First-principles data

compound, space group, theory, result, observed
BaSc(BO3)2, R-3, r²SCAN, shear modulus 28.8 GPa; E 77.5 GPa; Poisson ratio 0.35; ρ 3.80 g/cm^3; bulk modulus B 75.9 GPa; Ranganathan–Ostoja-Starzewski anisotropy index 3.6, -
Tm₃Al₅O₁₂, Ia3̄d, r²SCAN, shear modulus 118 GPa; E 295 GPa, -
VMn2C, Pnma, r²SCAN, shear modulus 102 GPa; E 252 GPa, -
Li₂AgBi, F4̄3m, r²SCAN, shear modulus 18 GPa; E 47 GPa, -
V₈N, P4₂/mnm, r²SCAN, shear modulus 67 GPa; E 183 GPa, -
WNi4, I4/m, r²SCAN, shear modulus 105 GPa; E 279 GPa, "WNi4 (alloy, Fm-3m): Young's modulus 253 GPa (film, nanoindentation)"
Nb₁₄RuPt, Cmmm, r²SCAN, shear modulus 50.7 GPa; E 140 GPa; Poisson ratio 0.38; ρ 9.49 g/cm^3; bulk modulus B 193 GPa; Ranganathan–Ostoja-Starzewski anisotropy index 0.65, -
LaCoNiP₂, I4̄m2, r²SCAN, shear modulus 64.5 GPa; E 164 GPa; Poisson ratio 0.27; ρ 6.56 g/cm^3; bulk modulus B 118 GPa; Ranganathan–Ostoja-Starzewski anisotropy index 0.83, -
MnInGaAlO₆, P1, r²SCAN, shear modulus 64 GPa; E 170 GPa, -
marcasite CoS₂, -, r²SCAN, shear modulus 61 GPa, -
MoO₃, R3̄, r²SCAN, shear modulus 26 GPa; E 63 GPa, -
half-Heusler VCoSn, F-43m, r²SCAN, shear modulus 63 GPa; E 169 GPa, -
Ti3Cu5ZnIn, R3m, r²SCAN, shear modulus 52 GPa; E 139 GPa, -
RhPd₂PtSn₂, Pmc2₁, r²SCAN, shear modulus 43.2 GPa; E 119 GPa; Poisson ratio 0.38; ρ 12.4 g/cm^3; bulk modulus B 158 GPa; Ranganathan–Ostoja-Starzewski anisotropy index 0.43, -
Th₃SnN₃, C2/m, r²SCAN, shear modulus 45.1 GPa; E 119 GPa; Poisson ratio 0.31; ρ 9.24 g/cm^3; bulk modulus B 106 GPa; Ranganathan–Ostoja-Starzewski anisotropy index 0.23, -
LuHfO3Br, P21/c, r²SCAN, shear modulus 30 GPa; E 75 GPa, -
SrAlSn, P3m1, LDA, shear modulus 33 GPa; E 79 GPa, -
MgHfN₂, I4₁/amd, r²SCAN, shear modulus 158 GPa; E 377 GPa, -
V3Se4, C2/m, r²SCAN, shear modulus 52.0 GPa; E 126 GPa; Poisson ratio 0.21; ρ 5.73 g/cm^3; bulk modulus B 71.3 GPa; Ranganathan–Ostoja-Starzewski anisotropy index 0.23, -
Ba₂SrZn₂Ge₂, R3̄m, r²SCAN+rVV10, shear modulus 12.5 GPa; E 32.9 GPa; Poisson ratio 0.32; ρ 4.80 g/cm^3; bulk modulus B 29.4 GPa; Ranganathan–Ostoja-Starzewski anisotropy index 18, -
AgMg₂F₅, Cmcm, r²SCAN, shear modulus 30.2 GPa; E 80.1 GPa; Poisson ratio 0.33; ρ 4.22 g/cm^3; bulk modulus B 70.8 GPa; Ranganathan–Ostoja-Starzewski anisotropy index 0.55, -
C₉H₁₂N₂O₂S, P2₁, r²SCAN+rVV10, shear modulus 6.8 GPa; E 17.4 GPa; Poisson ratio 0.27; ρ 1.49 g/cm^3; bulk modulus B 12.4 GPa; Ranganathan–Ostoja-Starzewski anisotropy index 1.0, -
TaNb₆Al, Cmmm, r²SCAN, shear modulus 45.6 GPa; E 126 GPa; Poisson ratio 0.38; ρ 8.97 g/cm^3; bulk modulus B 171 GPa; Ranganathan–Ostoja-Starzewski anisotropy index 0.15, -
CuIn₂F₈, C2/m, r²SCAN, shear modulus 29.8 GPa; E 78.8 GPa; Poisson ratio 0.32; ρ 5.33 g/cm^3; bulk modulus B 59.0 GPa; Ranganathan–Ostoja-Starzewski anisotropy index 8.0, -